Au1 Ni2 Zn1 [P4/mmm]
functional: PET-OMat-S (machine-learned potential)
remark: without LO-TO splitting
highest optical phonon frequency at Γ: 230 cm^-1

Ge2 La1 Ta4 [Cmmm]
functional: r2SCAN meta-GGA
⟨ε_2^inter⟩ (800–2500 nm): 33

Pd1 Te6 V2 [C2/m], nanosheet, 1 layer
functional: r2SCAN+D3(BJ)
energy of cleavage: 0.50 J/m2

Ag(111) on Si₂N₂O(010)
functional: r2SCAN+rVV10 with HSE06 band edges
n-type barrier height: 4.29 eV

CuWO4 [P-1], at 300 K
functional: r2SCAN meta-GGA
median phonon mean free path for heat conduction: 44 nm
median heat-carrier speed: 2.5 km/s
median phonon lifetime (heat-carrying modes): 15 ps

CuAu-ordered CuInS₂
functional: DFT (PBEsol)
formation energy: -0.52 eV atom⁻¹
measured: CuInS2 (I-42d): formation enthalpy = -221.7 kJ/mol

P4/mmm TiAl(110) on a Pm3̄m SrTiO₃(100) substrate
functional: r2SCAN+rVV10
remark: this method failed a lab check: work of separation
work of interfacial separation: 2.44 J/m2

Na1 S1 Se1 Y1 [R3m], +4.5% shear strain between [0001] and [1-100]
functional: r2SCAN meta-GGA
strong-absorption edge at α = 10 × 10⁴ cm⁻¹: 3.329 eV
R(589 nm): 18.66 %
589 nm refractive index: 2.521
extinction coefficient at 589 nm: 0.000
193 nm refractive index: 2.264
extinction coefficient at 193 nm: 1.710

Sr2SbAsO6 [C2/m]
functional: r2SCAN meta-GGA
remark: doubtful: the cell and its end members may not have kept one structure
mixing energy relative to SrSbO₃ and SrAsO₃ in the C2/m structure: -14.07 meV per atom

4H-SiC, Fᵢ-Fᵢ associate
functional: HSE06 hybrid DFT
remark: the host may rearrange around F_i–F_i(+2)
metastable ε(2+/+) − E_v: 1.39 eV
metastable E_c − ε(2+/+): 1.75 eV

brannerite-type ZnV2O6 [C2/m], O vacancy, site 4i at 0.31 0 0.43
functional: r2SCAN with HSE06 band edges
remark: further charges may be stable
ZPL energy for hole capture by the +1 charge state: 2.21 eV
relaxation energy E_rel (hole capture, initial charge +1): 0.51 eV
mean energy of the phonons coupled to hole capture by a centre of charge +1: 90 meV
S (Huang–Rhys, lower bound) for h⁺ capture at q = +1: 5.6
classical activation energy for non-radiative capture of a hole by the defect with charge +1: 1.43 eV
photoluminescence peak energy for radiative recombination of a valence-band hole with the defect in charge state +1: 1.71 eV

Ag1 Cu1 Mg1 Pd1 [F4̄3m]
functional: r2SCAN meta-GGA
theoretical E_g: 0.00 eV

KYVBr6 [P-31c]
functional: r2SCAN + SOC
m_orb(V) for M ∥ c: -0.009 μB
V orbital magnetic moment (spin quantization axis along [1 1̄ 0]): -0.008 μB

C1 O7 Si1 Y2 [P1̄], at 300 K
functional: r2SCAN meta-GGA
lattice component of thermal conductivity (κ_l): 4.7 W m⁻¹ K⁻¹
κ_lat without phonon-isotope scattering: 4.7 W m⁻¹ K⁻¹
lattice thermal conductivity of a polycrystal with 100 nm grains: 3.4 W m⁻¹ K⁻¹
phonon thermal diffusivity: 2.0 mm²/s
isochoric heat capacity Cv: 2.38 MJ/(m³ K)
mode-heat-capacity-weighted average anharmonic linewidth as a percentage of frequency: 1.5

Ag1 Ir1 La2 O6 [R3̄]
functional: HSE06 hybrid DFT
theoretical smallest direct gap: 1.34 eV

monolayer WSe2 on Cu3Au(111)
functional: r2SCAN+rVV10 with HSE06 band edges
remark: this method failed a lab check: a barrier's change between two contacts, against spectra
n-type barrier height: 0.729 eV
p-type barrier height: 1.02 eV

P6₄22 TaSi₂(101̄1) on a Pnma NiGe(101) substrate
functional: r2SCAN+rVV10
work of interfacial separation: 3.13 J/m2
minimum interfacial distance: 2.12 Å
interfacial contact potential: -0.12 eV

CsCl-type NiAl
functional: r2SCAN meta-GGA
electronic density of states near the Fermi level (within about 0.4 eV): 0.430 states/eV per atom

Cr4 K8 N2 O24 U1 [P1̄]
functional: r2SCAN meta-GGA
elastic stiffness constant C11: 40.1 GPa
elastic stiffness constant C12: 15.3 GPa
elastic stiffness constant C13: 10.8 GPa
elastic stiffness constant C22: 54.9 GPa
elastic stiffness constant C23: 25.3 GPa
elastic stiffness constant C33: 57.1 GPa

ordered Cs₀.₂₅Rb₀.₇₅Br [Pm3̄m]
functional: r2SCAN+rVV10
Cs–Br nearest-neighbor distance: 3.48 Å
Rb–Br nearest-neighbor distance: 3.48 Å

S2 Sn1 Te2 V1 [P3m1]
functional: rVV10
remark: without LO-TO splitting
highest optical phonon frequency at Γ: 318 cm^-1

LiTl3Np2Te6 [C2/m]
functional: r2SCAN+rVV10
per-atom electron population of the occupied Te(5s) states: 1.7
DOS-weighted average of E − E_VBM over occupied Te 5s states: -10.24 eV
per-atom electron population of the occupied Te(5p) states: 4.4
DOS-weighted average of E − E_VBM over occupied Te 5p states: -1.72 eV

Ba2 O6 Pu1 Tl1 [C2/m]
functional: r2SCAN meta-GGA
formation energy: -2.55 eV atom⁻¹

Ni₂SiO₄ spinel, -1.6% biaxial strain in the (110) plane
functional: Hartree-Fock
net spin moment: 0.57 μB/atom

Y5GaS9 [P-1], (001) surface, ending in 2 S over Y, from the bulk band edges
functional: r2SCAN+rVV10
CBM depth below vacuum: 4.14 eV

(110)-oriented Al3 Cu1 Pd4 surface [P4/mmm], 6.4 Å film
functional: r2SCAN+SOC
E_vac − E_F: 4.82 eV

P4 Pd2 Sr3 Zn2 [P3̄m1]
functional: r2SCAN meta-GGA
unscreened free-carrier plasma energy ħω_p: 3.58 eV
smallest principal Drude plasma energy ħω_p: 0.19 eV
lowest volume plasmon energy E_p: 1.50 eV
onset of interband transitions: 0.61 eV
transparency window width above the plasmon energy: 0.00 eV
total solar absorptance of an opaque surface: 61 %

F6 Gd1 In1 [Fm3̄m]
functional: r2SCAN meta-GGA
EFG V_zz (Gd): 0.00 ×10²¹ V/m²
EFG V_zz (In): 0.00 ×10²¹ V/m²
EFG V_zz (F): 8.84 ×10²¹ V/m²
EFG asymmetry parameter η at the F site: 0.00

Cd4 O8 Si1 Sn1 [F4̄3m]
functional: r2SCAN meta-GGA
lowest ω_opt(Γ) (< 0 if imaginary): 55.60 cm^-1
average κ_L at 300 K: 4.779 W m⁻¹ K⁻¹
average κ_L at 300 K (isotopically pure): 4.829 W m⁻¹ K⁻¹

Ag1 Al1 Se4 Si1 [I4̄]
functional: r2SCAN meta-GGA
atomic volume: 24.8 A^3/atom

RbSb2 [C2/m], electrons
functional: r2SCAN + SOC
remark: The undoped crystal's own electrons and holes change the coefficient by 10 μV/K or more up to 10¹⁸ per cm³ at 600 K and up to 10¹⁹ at 900 K, and the second set's often at heavier doping and lower temperature too. Those values hang on the gap, and on giving electrons and holes the same relaxation time. r2SCAN usually makes a gap too narrow. HSE06 gives these bands a gap of 0.83 eV
thermoelectric power (TEP) at 900 K with doping of 1e+18 per cubic centimetre: -209 μV/K
thermoelectric power (TEP) at 900 K with doping of 1e+19 per cubic centimetre: -440 μV/K
thermoelectric power (TEP) at 900 K with doping of 1e+20 per cubic centimetre: -300 μV/K
thermoelectric power (TEP) at 900 K with doping of 1e+21 per cubic centimetre: -134 μV/K

Co1 F6 Mg1 [R3̄]
functional: HSE06 hybrid DFT
largest magnitude of the magnetisation integrated over one Co-centred atomic sphere: 0.91 μB